DFT results

NaSc(SeO3)2 in Pnma, on the r2SCAN structure; G0W0 and the Bethe-Salpeter equation, for the lowest exciton, which may be dark or indirect; calculated opt. band gap: 5.52 eV [measured: optical gap 5.5 eV (298 K, UV-vis diffuse reflectance)]